crystal & space group & case & theory & remark & result & experiment \\
\hline
NaPH$_{2}$ & C2/c & - & r2SCAN meta-GGA & - & electrons per atom (filled shells, P 3p) 4.0; band centre from the valence band top (filled shells, P 3p) -2.54 eV; electrons per atom (filled shells, H 1s) 1.0; band centre from the valence band top (filled shells, H 1s) -6.88 eV & - \\
HfPd$_{2}$Ge$_{2}$ & I4/mmm & fixed Co$_{2}$HfGe$_{2}$ cell & r2SCAN meta-GGA & - & density of states within about 0.2 eV of the Fermi level 0.439 states/eV per atom & - \\
fcc Pt (100) contact to cubic ZnAl$_{2}$O$_{4}$ (100), fit 4 & - & - & r2SCAN+rVV10 with HSE06 band edges & this method failed a lab check: a barrier's change between two metals on one substrate & electron barrier 1.43 eV; hole barrier 4.61 eV & - \\
Co$_{3}$WSi$_{5}$ & I$\bar{4}$m2 & - & GFN1-xTB (tight binding) & without LO-TO splitting & highest zone-center phonon frequency 397 cm-1 & - \\
HfRu$_{2}$Ge & Fm$\bar{3}$m & - & r2SCAN meta-GGA & - & formation energy -0.69 eV/atom & - \\
Y$_{2}$BaO$_{4}$ & Cmcm & T = 300 K & r2SCAN meta-GGA & - & lattice thermal conductivity (a) 9.5 W/(m K); lattice thermal conductivity (b) 5.5 W/(m K); lattice thermal conductivity (c) 6.3 W/(m K) & Y2BaO4 (Pnma): thermal conductivity = 3.9 W/(m K) (polycrystal, 88% dense, 298 K, laser flash with Neumann-Kopp heat capacity); Y2BaO4 (orthorhombic, Pnma): thermal conductivity = 3.1 W/(m K) (298 K) \\
SiGeO4 & I-4 & - & HSE06 hybrid DFT & doubtful: two programs disagree under PBEsol & extinction coefficient at 193 nm 0.000 & - \\
Ba2SrSc2O6 & I4/mmm & - & r2SCAN meta-GGA & - & mean on site force constant (Ba) 102 N/m; mean on site force constant (Sr) 121 N/m; mean on site force constant (Sc) 300 N/m; mean on site force constant (O) 136 N/m & - \\
AlGaMn$_{4}$C$_{2}$ & P$\bar{6}$m2 & - & r2SCAN meta-GGA & - & volume 11.3 Å³/atom & - \\
Sr$_{2}$PI & R$\bar{3}$m & - & r2SCAN+rVV10 & - & volume 34.1 Å³/atom & - \\
PdIr$_{3}$Fe$_{4}$ & Pmmm & 193Ir Mössbauer spectrum & r2SCAN meta-GGA & - & mean isomer shift against Ir metal 0.45 mm/s & - \\
InAl3O6 & Pna21 & - & r2SCAN meta-GGA & - & density 4.81 g/cm³; energy above competing phases 44 meV/atom; cohesive energy 5.92 eV/atom & - \\
BiRbSiS$_{4}$ & P2$_{1}$/c & - & DD-r2SCANH with spin-orbit coupling & - & computed band gap 2.70 eV & - \\
AgLi$_{3}$S$_{2}$ & Ibam & - & r2SCAN+rVV10 & - & volume 17.0 Å³/atom & - \\
IrSF & P3m1 & at 2 GPa & rVV10 & without LO-TO splitting & highest zone-center phonon frequency 450 cm-1 & - \\
Ti4IrAg & P4/mmm & (001) surface, ending in Ti over Ti and Ir & r2SCAN meta-GGA & - & work function 3.63 eV & - \\